* VOsSb (No. 216): PET-OMat rise of pressure for each kelvin at fixed volume and 300 K by a learned potential 3.96 MPa/K
* Zr2Nb3Ga3Sn (No. 193): GGA-PBE net magnetic moment 0.00 μB/atom
* CsAu (No. 221), under biaxial strain of +0.8% in the (110) plane: HSE06@PBE calculated band gap 1.00 eV; vs expt.: unstrained CsAu (Pm-3m): optical gap 2.6 eV (optical absorption)
* ThPb (I4/mcm): the learned potential PET-MAD, at its own relaxed structure and not DFT's volume in a learned potential, at its own relaxed structure 30.63 Å³ per atom, formation energy in a learned potential, at its own relaxed structures -0.337 eV per atom, energy above rivals in a learned potential, at its own relaxed structures 183 meV per atom; vs expt.: ThPb (I41/amd): volume 29.15 Å³/atom (diffraction)
* LiPt (No. 166): r²SCAN net magnetic moment 0.00 μB/atom
* Cu2MgBr4 (No. 111): r²SCAN+rVV10 density 4.41 g/cm³, cohesive energy 3.15 eV/atom
* alpha-Sc: GGA-PBEsol density 3.160 g/cm³, mean distance to the nearest neighbour 3.169 Å, lattice constant a 3.275 Å, lattice constant c 5.086 Å, mean distance from the Sc site to its 12 nearest neighbours 3.222 Å; vs expt.: density 2.992 g/cm³ (hcp, 293 K, X-ray), a = 3.308, c = 5.268 Å (alpha, hcp, 298 K)
* hcp Re (No. 194): r²SCAN density of states within about 0.2 eV of the Fermi level 0.743 states/eV per atom, Drude plasma energy (mean over directions) 7.616 eV, Drude plasma energy (in the basal plane) 6.949 eV, Drude plasma energy (along c) 8.800 eV, resistivity times mean free path, ρλ (mean over directions) 6.077 10⁻¹⁶ Ω m², resistivity times mean free path, ρλ (in the basal plane) 7.273 10⁻¹⁶ Ω m²
* CaZnF4 (No. 88): r²SCAN volume 12.7 Å³/atom; vs expt.: volume 13.00 Å³/atom (diffraction)
* Cs2Se3S2 (No. 36): r²SCAN+rVV10 energy above competing phases 32 meV/atom
* HfSnCl8 (No. 3): PBE+D3(BJ) (remark: doubtful) mean electron effective mass 3.17 m_e
* V3O5 (No. 36): r²SCAN+U density 4.33 g/cm³, energy above competing phases 17 meV/atom; vs expt.: V3O5 (low-temperature phase, P2/c): density 4.72 g/cm³ (298 K, calculated from X-ray cell)